DFT results

Formula	Space group	System	Method	Result	measured
Sr₂Si₅N₈	Pmn2₁, #31	single point on the r2SCAN geometry	G0W0 from HSE06	calculated E_gap 5.4 eV	band gap = 4.68 eV (orthorhombic, powder, diffuse reflection spectroscopy)
Au₃P₁₁	Cm, #8	300 K	r2SCAN	frequency below which phonons contribute 50% of κL in 100 nm grains 143 cm-1; frequency below which phonons contribute 90% of κL in 100 nm grains 260 cm-1	-
BeAl₂Se₄	I4̄, #82	-	r2SCAN+rVV10	ΔHf -1.0 eV/atom	-
La4SiTeS2	P2/m	-	r2SCAN+rVV10	plasma energy ħω_p 3.31 eV; r.m.s. Fermi speed 5.51 ×10⁵ m/s; product of electrical resistivity ρ and carrier mean free path λ 25.9 ×10⁻¹⁶ Ω m²; plasma frequency along the direction where it is lowest 2.90 eV; max. plasma freq. 3.72 eV; product of resistivity and electron mean free path along the most favourable axis 21.8 ×10⁻¹⁶ Ω m²	-